Q: What does r2SCAN give for Ba3Zn2Ga3 (C2/m)?
A: The electrons per atom (filled shells, Ga 4p) is 3.0 and the band centre from the Fermi level (filled shells, Ga 4p) is -1.48 eV.

Task: estimate the r2SCAN result for RbLaO2 (R-3m) (calculated at 600 K).
Answer: cubic forces at classical thermal displacements percent of harmonic 27, four phonon percent of heat carrying phonons scattering 23 and tunnelling percent of conductivity 12

Q: What does r²SCAN+rVV10 and r²SCAN give for W3Se4S2 (P-6m2)?
A: The hole Frohlich coupling is 0.014, the hole polaron binding is 0.45 meV and the hole polaron mass is 0.80 m_e.

Experiment gives SrBi2Nb2O9 (Cmc21) a volume of 13.53 Å³/atom (diffraction).
Q: What does r2SCAN give for paraelectric SrBi2Nb2O9?
A: The volume is 13 Å³/atom.

Q: What does r²SCAN+rVV10 give for Co(BrO4)2·6H2O (P-3m1)?
A: The electrons per atom (filled shells, Co 3d) is 7.2, the band centre from the valence band top (filled shells, Co 3d) is -1.61 eV, the electrons per atom (filled shells, H 1s) is 0.3, the band centre from the valence band top (filled shells, H 1s) is -8.89 eV, the electrons per atom (filled shells, Br 4p) is 1.7 and the band centre from the valence band top (filled shells, Br 4p) is -8.88 eV.

Q: What does r2SCAN give for Y3Ga (Immm)?
A: The absorption of a small sphere in water (400 to 700 nm) is 17 μm²/μm³ and the absorption of a small sphere in water (700 to 1350 nm) is 6.6 μm²/μm³.

Task: estimate the MACE-MPA-0+D3(BJ) (machine-learned potential) result for Sn2O3 (C2/m) (+2% biaxial strain in the (001) plane).
Answer: lowest optical phonon at the zone centre (negative if imaginary) 61.50 cm⁻¹

Q: What does r²SCAN+rVV10 give for ilmenite-type TlSbO3 (R-3)?
A: The electron mass (in the ab plane) is 2.4 m_e and the electron mass (along c) is 1.1 m_e.

Q: What does r²SCAN+rVV10 give for the (100) surface of Cd7SiAs6 (P213)?
A: The surface energy is 0.7 J/m2.

Q: What does r2SCAN give for GdRuSi (P4/nmm)?
A: The mean Bader basin volume (Gd) is 20.3 Å³, the mean Bader basin volume (Ru) is 18.6 Å³ and the mean Bader basin volume (Si) is 19.9 Å³.

Task: estimate the r2SCAN result for ZrFe4Cu (F-43m).
Answer: magnetisation 1.27 T and spin polarisation at Fermi level -18 %

Task: estimate the r2SCAN result for CoRhIr6 (P4/mmm).
Answer: states at Fermi level with spin-orbit coupling 0.83 per eV per atom and cohesive energy with spin-orbit coupling 6.03 eV/atom

Q: What does r2SCAN give for BaGaSi (P63/mmc)?
A: The nearest neighbours (Ga–Si) is 2.44 Å, the nearest neighbours (Ba–Ga) is 3.55 Å and the nearest neighbours (Ba–Si) is 3.55 Å.

Task: estimate the HSE06 result for a missing Y atom in YSc3O6 (P2_1/m).
Answer: transition level above valence band (+1/-1) 0.77 eV, transition level below conduction band (+1/-1) 3.49 eV, transition level above valence band (-1/-2) 0.95 eV, transition level below conduction band (-1/-2) 3.32 eV, transition level above valence band (-2/-3) 1.30 eV and transition level below conduction band (-2/-3) 2.97 eV

Task: estimate the SevenNet-0 (machine-learned potential) result for MnHgCl2 (C2/m) (+0.8% biaxial strain in the (010) plane) (remark: doubtful: it relaxed to a cell whose proportions differ from the given one's by over 8%).
Answer: volume 31 Å³/atom

Q: What does r²SCAN+U give for 8H-Ba2CrTaO6?
A: The hole mass (in the ab plane) is 5.5 m_e.

Q: What does r²SCAN+U+rVV10 give for CsCuMnBr6 (P1)?
A: The magnetisation is 0.13 T.

Experiment gives Mg2C3 (β, monoclinic, C2/m) a bulk modulus of 103 GPa.
Q: What does r2SCAN give for alpha-Mg2C3?
A: The bulk modulus is 96 GPa.

Task: estimate the r2SCAN result for NbV6Sn6 (P6/mmm).
Answer: net moment 0.1 μB/atom

Q: What does r²SCAN with HSE06 band edges give for substitutional Cl on the O site in Bi2Ti2O7 (C2/m) (8j site at (0.23, 0.33, 0.74), most favorable growth conditions for the defect) (remark: further charges may be stable)?
A: The formation energy with Fermi level at valence band top (charge +1) is -0.94 eV and the formation energy with Fermi level at valence band top (charge 0) is 2.06 eV.

Task: estimate the r2SCAN result for Ge/Nb site exchange in GeNb3S6 (P6_3/mcm) (charge: 0).
Answer: energy to exchange two nearby atoms 2.74 eV

Task: estimate the PBEsol result for LaYV2O8 (I-4) ((100) biaxial strain, ε = -1%).
Answer: lowest optical phonon at the zone centre (negative if imaginary) 113.9 cm⁻¹, mean electronic relative permittivity 5.066 and long-wavelength refractive index (mean over directions) 2.251

Q: What does r²SCAN with HSE06 band edges give for Co on Y's site in Y4Al2O9 (P21/c) (site 4e at 0.28 0.09 0.81)?
A: The transition level above valence band (-1/-2) is 5.33 eV, the transition level below conduction band (-1/-2) is 0.80 eV, the transition level above valence band (-2/-3) is 5.94 eV and the transition level below conduction band (-2/-3) is 0.19 eV.

Task: estimate the r2SCAN result for Sc6ZnAs2 (P-62m).
Answer: electrons per atom (filled shells, Sc 3d) 2.0, band centre from the Fermi level (filled shells, Sc 3d) -1.61 eV, electrons per atom (filled shells, Zn 3d) 9.9, band centre from the Fermi level (filled shells, Zn 3d) -7.21 eV, electrons per atom (filled shells, As 4s) 1.6 and band centre from the Fermi level (filled shells, As 4s) -11.61 eV